Computed values

Within DFT (r2SCAN), hexagonal zinc selenide is found to have an α_V/3 at 300 K of 8.1 ppm/°C, a mean α_L (300–1000 K) of 8.6 ppm/°C, a full-QHA average linear expansion coefficient α at 300 K of 8.4 ppm/°C, an average Gruneisen parameter at 300 K of 0.90, a thermal pressure coefficient at 300 K of 1.5 MPa/K and a relative volume increase due to zero-point motion of 0.41 % of volume. When ZnSe (F-43m) is measured, the linear thermal expansion coefficient is 7.57 10⁻⁶/K (polycrystal, 293 to 443 K). When ZnSe (zincblende, F-43m) is measured, the Grüneisen parameter is 0 (low-temperature limit, from thermal expansion).
Within r²SCAN+rVV10, Bi3Se4 in R-3m, #166 is found to have an α_V/3 at 300 K of 18.8 ppm/°C, an average Gruneisen parameter at 300 K of 1.29, a thermal pressure coefficient at 300 K of 1.8 MPa/K, a relative volume increase due to zero-point motion of 0.33 % of volume, an equilibrium volume at 300 K of 29.59 Å³ per atom and a theoretical density at a temperature of 300 K of 7.56 g/cm³. In the lab, it shows a volume of 29.67 Å³/atom (diffraction).